Computed values

| formula | symmetry | case | functional | remark | result | expt. |
|---|---|---|---|---|---|---|
| tin(II) sulfide (SnS) | P3m1 | - | RPA@r²SCAN | - | enthalpy of formation -0.5 eV atom⁻¹ | SnS (Pnma): formation enthalpy -100 kJ/mol (298 K) |
| Ti2CoNiPt2Zn2 | P-4m2 | - | r2SCAN | - | bulk modulus K 187 GPa | - |
| calcium molybdenum oxide (CaMo2O5) | P2_1/m | - | r2SCAN | - | frequency of the lowest Γ-point optical mode (negative values denote imaginary frequencies) -148.3 cm-1 | - |
| NaLi2SF | P6_3/mmc | - | r²SCAN+rVV10 | - | V/N 15 Å3/atom | - |
| Ac(HF)(BF4)2F | P2_1/m | - | r2SCAN | - | minimum hydrogen–fluorine bond distance d_min 0.96 Å; minimum boron–fluorine bond distance d_min 1.36 Å; minimum actinium–fluorine bond distance d_min 2.37 Å | - |
| zinc oxysulfate (Zn3O(SO4)2) | P2_1/m | Cu_Zn, site at 0 0 0, multiplicity 2, Wyckoff letter a | HSE06 | - | (+/0) charge transition level above the VBM 0.04 eV; donor ionization energy (+/0) 5.58 eV; acceptor ionization energy (0/-) 3.78 eV; (0/-) charge transition level below the CBM 1.84 eV | - |
| InAl5N5P | P3m1 | - | PBEsol | - | electronic DOS in a window of about ±0.4 eV centered on the Fermi energy 0.056 states/eV per atom | - |
| potassium plutonium titanium oxide (KPuTiO6) | P-31c | - | r²SCAN+U | - | enthalpy of formation -2.6 eV atom⁻¹ | - |
| Ba-Sr-Ag-Au compound BaSrAgAu | Amm2 | - | r2SCAN | metallic, and in good metals electrons carry most of the heat | B/G 2.21; speed of longitudinal sound waves 2.75 km/s; sound velocity vT (shear mode) 1.46 km/s; average speed of sound 1.63 km/s; θ_Debye 152 K; minimum lattice thermal conductivity κ_min 0.31 W/(m·K) | - |
| LaPd5–c-BN(001) interface | - | - | r2SCAN | - | interfacial energy 3.51 J/m^2 | - |
| yttrium manganese iridium silicide (YMnIrSi2) | I-4m2 | - | r2SCAN | - | principal EFG component Vzz at the Si site -1.26 ×10²¹ V/m² | - |
| InAsSe | Pnma | p-type carriers | HSE06+SOC | - | Seebeck coefficient at 900 K and a carrier concentration of 1e+18 cm⁻³ 677 μV/K; Seebeck coefficient at 900 K and a carrier concentration of 1e+19 cm⁻³ 488 μV/K; Seebeck coefficient at 900 K and a carrier concentration of 1e+20 cm⁻³ 293 μV/K; Seebeck coefficient at 900 K and a carrier concentration of 1e+21 cm⁻³ 111 μV/K | - |
| Ta14Al | P42/mnm | - | r2SCAN | - | resistivity × MFP, worst axis 29.9 ×10⁻¹⁶ Ω m² | - |
| YPtAsO | P4/nmm | - | r2SCAN | - | imaginary dielectric function ε2 (interband only) at 0.5 eV 16; imaginary dielectric function ε2 (interband only) at 0.75 eV 18; imaginary dielectric function ε2 (interband only) at 1 eV 13; imaginary dielectric function ε2 (interband only) at 1.25 eV 3.5; imaginary dielectric function ε2 (interband only) at 1.5 eV 0.88; imaginary dielectric function ε2 (interband only) at 2 eV 1.1 | - |
| Sr2ZnSbP | P2_1/m | - | HSE06+SOC | - | thermoelectric power of the undoped crystal at 600 K 380 μV/K; thermoelectric power of the undoped crystal at 900 K 264 μV/K | - |
| niobium tungsten aluminum carbide (Nb3WAl2C2) | P3m1 | N_i^×, pure-element reservoirs, 32-atom supercell | TM | doubtful: it includes the strain energy of another functional's geometry | formation energy -1.3 eV | - |
| TaI2Cl3 | P-1 | O_Cl, 2i site, fractional coordinates 0.1, 0.78, 0.61, in equilibrium with the competing phases the host would decompose into | r²SCAN+rVV10 with HSE06 band edges | - | E_f(q = +1, EF = E_VBM) 1.57 eV; E_f(q = 0, EF = E_VBM) 1.79 eV; E_f(q = -1, EF = E_VBM) 2.92 eV | - |
| Mn-Cd-In compound MnCd5In | P1 | - | r2SCAN | - | maximum local magnetic moment 4.25 Bohr magnetons; Js 0.00 T; absolute value of the spin polarization at EF 0.00 %; energy of the lowest non-ferromagnetic order relative to the ferromagnetic state -52 meV per magnetic atom | - |
| cubic CoSi(110)/cubic FeNi3(110) | - | - | r²SCAN+rVV10 | - | work per unit area to separate the interface into two free surfaces 4.45 J/m^2; shortest nearest-neighbor distance across the interface 2.21 Å; interfacial contact potential 0.90 eV | - |
| (110)-oriented MoGeO4 surface | I4_1md | 6.8 Å thin film | r2SCAN | - | surface ionization energy 5.8 eV | - |
| CdSiAsP | Cc | Al on Si's site | HSE06 | - | acceptor ionization energy (0/-) 0.02 eV; (0/-) charge transition level below the CBM 1.79 eV | - |
| C10H8AgClN2 | C2/c | p-type carriers | HSE06+SOC | - | Seebeck coefficient at 600 K and a carrier concentration of 1e+18 cm⁻³ 747 μV/K; Seebeck coefficient at 600 K and a carrier concentration of 1e+19 cm⁻³ 548 μV/K; Seebeck coefficient at 600 K and a carrier concentration of 1e+20 cm⁻³ 349 μV/K; Seebeck coefficient at 600 K and a carrier concentration of 1e+21 cm⁻³ 143 μV/K | - |
| Cr2(PO4)3 | R-3 | - | r²SCAN+U | - | volume dependence of the magnetic moment, ∂ln m/∂ln V 0.84; inverse volume compressibility 58.0 GPa | - |
| barium iron ruthenium arsenide (BaFeRuAs2) | I-4m2 | - | r²SCAN+SOC | - | m_orb(Ru) for M ∥ [1 −1 0] 0.008 Bohr magnetons; m_orb(Ru) for M ∥ [110] -0.006 Bohr magnetons | - |
| Sr-Ca-Mg-Ga compound SrCa2Mg2Ga2 | R-3m | (11-20)-oriented surface, 7.3 Å thin film | PBEsol | - | E_vac − EF 3.2 eV | - |
| alpha-quartz germania | - | P_Ge–Si_Ge | PBE0 | P_Ge–Si_Ge(-1) has rearranged away from the named sites; the host may rearrange around P_Ge–Si_Ge(-1); the host may rearrange around P_Ge(-1) | Eb for P_Ge′ + Si_Ge^× ⇌ (P_Ge-Si_Ge)′ (positive means attraction) 0.02 eV | - |
| cesium lithium titanium telluride (Cs2Li2TiTe4) | C222 | - | r²SCAN+rVV10 | - | first-order pressure coefficient of the electronic gap -93.5 meV/GPa; calculated derivative of the band gap with respect to ln V 1.52 eV; calculated direct-gap volume deformation potential aV 1.21 eV; inverse volume compressibility 16.2 GPa | - |
| CuGe2As3 | Cc | - | HSE06 | - | calculated minimum direct band gap 0.159 eV | - |
| PbGaAlSe4 | P4/nbm | - | MACE-MPA-0 (machine-learned potential) | - | V/N 28 Å3/atom | - |
| wurtzite beryllia | - | - | r2SCAN | - | principal EFG component Vzz at the Be site 0.03 ×10²¹ V/m²; asymmetry parameter of the electric field gradient at Be 0.00; magnitude of the Be quadrupole coupling constant 0.038 MHz; highest pure quadrupole resonance frequency of beryllium 0.019 MHz; principal EFG component Vzz at the O site 0.115 ×10²¹ V/m²; asymmetry parameter of the electric field gradient at O 0.00 | quadrupole coupling 0.0394 MHz (for Be, for ⁹Be, by nuclear magnetic resonance, on a single crystal) |
| La2Ag2O2TeSe | P4mm | - | r2SCAN | - | Fröhlich α (electrons) 1.07; electron polaron binding energy 36 meV; m*_pol (electron) 0.37 m_0; Fröhlich α (holes) 1.64; hole polaron stabilization energy 57 meV; hole polaron effective mass 0.80 m_0 | - |
| BaLuCu2Ge2 | P-3m1 | - | LDA | - | enthalpy of formation -0.6 eV atom⁻¹ | - |